First-principles data

compound & functional & remark & n & optical anisotropy Δn & observed \\
\hline
huanzalaite (magnesium wolframate) & RPBE & of the electrons alone, at long wavelengths & 2.06 & 0.227 & refractive index 2.0478 (at 633 nm, middle principal value, prism coupler) \\